{"compound": "Al4 As1 In1 Sb4", "space_group": "R3m, No. 160", "system": "uniaxial [11-20] strain of -0.75%", "method": "HSE03", "calculated energy band gap [eV]": 0.35}
{"compound": "Ba2 In1 Se5 Y1", "space_group": "Cmc21, No. 36", "method": "r²SCANh", "calculated energy band gap [eV]": 2.20, "experiment": "band gap 2.31 eV (powder, diffuse reflectance)"}
{"compound": "Mo2 Nb1 Se6", "space_group": "Cm, No. 8", "system": "two-dimensional crystal, 1 monolayer", "method": "HSE06+D3(BJ)", "calculated energy band gap [eV]": 0.00}
{"compound": "MnCu4Ga", "space_group": "Cmmm", "method": "DFT (r2SCAN)", "calculated energy band gap [eV]": 0.00}
{"compound": "La1 Na1 Se4 Sr2", "space_group": "P2/m, No. 10", "system": "with the lattice vectors of NaSr2LaS4", "method": "hybrid DFT (HSE06)", "calculated energy band gap [eV]": 2.05}
{"compound": "La5Nb2O12", "space_group": "C2/m", "method": "PBEsol+DMFT", "calculated energy band gap [eV]": 0.00}
{"compound": "Ir1 Nb1 Rh1 W1", "space_group": "I-4m2, No. 119", "method": "DFT (r2SCAN)", "calculated energy band gap [eV]": 0.00}
{"compound": "Mo1 Si1", "space_group": "P213, No. 198", "method": "vdW-DF-C09", "calculated energy band gap [eV]": 0.00}
{"compound": "As2 Ca1 Co1 Ru1", "space_group": "I-4m2, No. 119", "method": "HSE12+SOC", "remark": "doubtful: it relaxed to a cell whose proportions differ from the given one's by over 8%", "calculated energy band gap [eV]": 0.00}
{"compound": "Ir1 Ru1", "space_group": "P-3m1, No. 164", "system": "under biaxial strain of -3% in the (0001) plane", "method": "DFT (r2SCAN)", "calculated energy band gap [eV]": 0.00}
{"compound": "O8 P2 Pa1 V1", "space_group": "P-3m1, No. 164", "method": "hybrid DFT (HSE06)", "calculated energy band gap [eV]": 2.06}
{"compound": "Ca1 Nb1 O6 V1", "space_group": "Cm, No. 8", "system": "shear strain of +1.5% between the [010] and [100] directions", "method": "hybrid DFT (HSE06)", "calculated energy band gap [eV]": 4.05}
{"compound": "rhombohedral KNbO3", "space_group": "R3m", "system": "+1% biaxial strain in the (10-10) plane", "method": "B3PW91", "calculated energy band gap [eV]": 3.60}
{"compound": "As2 Ba2 Ge1", "space_group": "P21/c, No. 14", "method": "hybrid DFT (HSE06)", "calculated energy band gap [eV]": 0.92}
{"compound": "Fe1 Gd1 O6 Te1", "space_group": "P-31c, No. 163", "method": "r²SCAN+U", "calculated energy band gap [eV]": 2.78}
{"compound": "Eu1 O3 Ti1", "space_group": "I4/mcm, No. 140", "method": "hybrid DFT (HSE06)", "calculated energy band gap [eV]": 0.52}